DFT results

Ba3Mg2As4 in C2/m; r²SCAN; cell volume per atom 30 A^3/atom
TiV₂SiC₄ in No. 156, uniaxial strain ∥ [0001]: +1.5%; LDA; cell volume per atom 11 A^3/atom
Cu₂Pd₂Zr₂HfAs₄ in No. 6; r²SCAN; cell volume per atom 18 A^3/atom
tetragonal scheelite VBiO₄; SG4; cell volume per atom 13 A^3/atom [experimental value: VBiO4 (Pbcn): volume 13.44 Å³/atom (diffraction)]
Zn3Se2Te in Imm2; r²SCAN; cell volume per atom 25 A^3/atom
MgTe in No. 194, under an applied pressure of 4 GPa; PET-MAD-S 1.6 (machine-learned potential); cell volume per atom 29 A^3/atom [experimental value: MgTe (P63mc) at ambient pressure: volume 33.00 Å³/atom (diffraction)]
Ga₃V₂Si in No. 43; MACE-MPA-0 (machine-learned potential); cell volume per atom 16 A^3/atom
Cr₂Mo₆Ti₃Zr in No. 160; MACE-MPA-0 (machine-learned potential); cell volume per atom 16 A^3/atom
ScCuSn in P63mc; r²SCAN; cell volume per atom 19 A^3/atom
AlMg₂LiTe₄ in No. 82; r²SCAN; cell volume per atom 32 A^3/atom
ordered Sr₀.₇₅Ca₀.₂₅O in No. 221; LDA; cell volume per atom 16 A^3/atom
C₄H₈N₁₀O₈ in No. 2, +1.6% (010) biaxial strain; r2SCAN+rVV10; cell volume per atom 9 A^3/atom [experimental value: unstrained C4H8N10O8 (P-1): volume 9.79 Å³/atom (296 K, diffraction)]
Co₂NiF₆ in No. 136; r2SCAN+U; cell volume per atom 12 A^3/atom
hexagonal diamond Si in No. 194, -3% (101̄0) biaxial strain; WC; cell volume per atom 19 A^3/atom [experimental value: unstrained Si (Fd-3m): volume 20.02 Å³/atom (298 K, diffraction)]
Ta₂Zn₃O₈ in No. 15; r²SCAN; cell volume per atom 12 A^3/atom [experimental value: volume 12.26 Å³/atom (diffraction)]
TiZrHf₄N₄O₆ in No. 8, under an applied pressure of 4 GPa; PBEsol; cell volume per atom 13 A^3/atom
TcCuF₇ in No. 15; r2SCAN+U; cell volume per atom 15 A^3/atom
TaCoRu2 in P4/mmm; r²SCAN; cell volume per atom 14 A^3/atom
Zr₀.₂₅Fe₀.₇₅Pt₃ in No. 221, disordered solid solution; r²SCAN; cell volume per atom 15 A^3/atom
CdAg₂GeS₄ in No. 121; r²SCAN; cell volume per atom 23 A^3/atom
Ni₄TiSi₂ in No. 136; r²SCAN; cell volume per atom 12 A^3/atom
BiRbSeTe in No. 160; MACE-MPA-0 (machine-learned potential); cell volume per atom 37 A^3/atom
AgCuPd₂ in No. 160; r²SCAN; cell volume per atom 15 A^3/atom
ordered In₀.₅Al₀.₅Bi in No. 122; r²SCAN; cell volume per atom 35 A^3/atom
PuLiCsBr₅ in No. 15; r2SCAN+rVV10; cell volume per atom 37 A^3/atom
BiY₃O₆ in No. 148; HSE06; cell volume per atom 15 A^3/atom
SiSnBi in No. 8; r²SCAN; cell volume per atom 27 A^3/atom
Al₂GaBP₄ in No. 160, -1.2% (0001) biaxial strain; PET-OMat-S (machine-learned potential); cell volume per atom 18 A^3/atom
Sn₃MgBa₂ in No. 8; r²SCAN; cell volume per atom 35 A^3/atom
ordered Zr₀.₅Ti₀.₅S₂ in No. 10, -1.5% (100) biaxial strain; optB88-vdW; cell volume per atom 21 A^3/atom
ZnCaSi₂O₆ in No. 15; r²SCAN; cell volume per atom 12 A^3/atom [experimental value: volume 11.18 Å³/atom (diffraction)]
TaS₅ in No. 11; r2SCAN+rVV10; cell volume per atom 21 A^3/atom